Computed values

In experiments on Ta2AlC (P63/mmc), the Sommerfeld coefficient is 7.08 mJ/(mol K²) (211 MAX phase, low-temperature heat capacity). With r²SCAN, we obtain for Ta₂AlC MAX phase an electron-phonon interaction constant λel-ph of 0.31, a relative contribution of the three lowest phonon branches to λ of 23 %, a superconducting transition temperature of 0.00 K, a superconducting critical temperature Tc (anisotropic calculation) of 0.00 K, a phonon-enhanced Sommerfeld coefficient of 3.8 mJ/(K² mol of formula units) and a N_↑(EF) + N_↓(EF) of 0.31 per eV per atom.

As measured, ScS (Fm-3m) has a superconducting temperature of 4.8 K (by specific heat, on a polycrystal) and a Sommerfeld coefficient of 5.16 mJ/(mol K²) (below 9 K, from the specific heat, on a polycrystal). As measured, ScS (rocksalt, Fm-3m) has an electron–phonon coupling constant of 0.61 (ceramic, by McMillan's formula, specific heat with McMillan formula). With r²SCAN, we obtain for ScS [No. 194] an electron-phonon interaction constant λel-ph of 0.30, a relative contribution of the three lowest phonon branches to λ of 19 %, a superconducting transition temperature of 0.00 K, a superconducting critical temperature Tc (anisotropic calculation) of 0.00 K, a phonon-enhanced Sommerfeld coefficient of 2.4 mJ/(K² mol of formula units) and a N_↑(EF) + N_↓(EF) of 0.39 per eV per atom.

When NbC0.5 (alloy, orthorhombic) is measured, the Sommerfeld coefficient is 0.839 mJ/(mol K²). With r²SCAN, we obtain for Nb₂C [No. 164] an electron-phonon interaction constant λel-ph of 0.21, a relative contribution of the three lowest phonon branches to λ of 52 %, a superconducting transition temperature of 0.00 K, a superconducting critical temperature Tc (anisotropic calculation) of 0.00 K, a phonon-enhanced Sommerfeld coefficient of 2.1 mJ/(K² mol of formula units) and a N_↑(EF) + N_↓(EF) of 0.24 per eV per atom.

In the lab, YIr2Si2 (P4/nmm) shows a superconducting temperature of 2.52 K (by heat capacity, on a polycrystal) and a Sommerfeld coefficient of 8 mJ/(mol K²) (from the heat capacity, on a polycrystal). With r²SCAN, we obtain for YIr₂Si₂ [No. 139] an electron-phonon interaction constant λel-ph of 0.34, a relative contribution of the three lowest phonon branches to λ of 25 %, a superconducting transition temperature of 0.00 K, a superconducting critical temperature Tc (anisotropic calculation) of 0.14 K, a phonon-enhanced Sommerfeld coefficient of 6.3 mJ/(K² mol of formula units) and a N_↑(EF) + N_↓(EF) of 0.40 per eV per atom.

In experiments on SrRu2As2 (I4/mmm), the Sommerfeld coefficient is 4.1 mJ/(mol K²) (below 8 K, from the heat capacity, on a polycrystal). Calculations on SrRu₂As₂ [No. 139] with r²SCAN yield an electron-phonon interaction constant λel-ph of 0.34, a relative contribution of the three lowest phonon branches to λ of 57 %, a superconducting transition temperature of 0.00 K, a superconducting critical temperature Tc (anisotropic calculation) of 0.13 K, a phonon-enhanced Sommerfeld coefficient of 5.1 mJ/(K² mol of formula units) and a N_↑(EF) + N_↓(EF) of 0.32 per eV per atom.

As measured, VN (B1, Fm-3m) has a Sommerfeld coefficient of 8.6 mJ/(mol K²) (low-temperature specific heat). As measured, VN (Fm-3m) has an electron–phonon coupling constant of 0.54 (by McMillan's formula, Coulomb parameter 0.11). As measured, VN (NaCl type, Fm-3m) has a superconducting temperature of 8.5 K (1% vacancies). With r²SCAN, we obtain for WC-type VN [P-6m2] an electron-phonon interaction constant λel-ph of 0.05, a relative contribution of the three lowest phonon branches to λ of 59 %, a superconducting transition temperature of 0.00 K, a superconducting critical temperature Tc (anisotropic calculation) of 0.00 K, a phonon-enhanced Sommerfeld coefficient of 0.45 mJ/(K² mol of formula units) and a N_↑(EF) + N_↓(EF) of 0.09 per eV per atom.

Measurements on VB2 (P6/mmm) find a Sommerfeld coefficient of 3.99 mJ/(mol K²) (from the heat capacity, on a strongly textured, nearly single-crystalline sample). With r²SCAN, we obtain for hexagonal VB₂ an electron-phonon interaction constant λel-ph of 0.32, a relative contribution of the three lowest phonon branches to λ of 64 %, a superconducting transition temperature of 0.00 K, a superconducting critical temperature Tc (anisotropic calculation) of 0.43 K, a phonon-enhanced Sommerfeld coefficient of 3.8 mJ/(K² mol of formula units) and a N_↑(EF) + N_↓(EF) of 0.41 per eV per atom.